Computed values

## SrAu (Pm-3m)
r2SCAN+rVV10 results
volume: 26.9 Å³ per atom
experimental value: SrAu (P21/m): volume = 29.10 Å³/atom (diffraction)

## Pd3La2 (Cmce, orthorhombic)
DFT-r2SCAN results
volume: 22.7 Å³ per atom

## BaBe2MnF8 (C2/m)
r2SCAN+U results
volume: 14.1 Å³ per atom

## Al4ScCa (F-43m, cubic)
DFT-r2SCAN results
volume: 19.5 Å³ per atom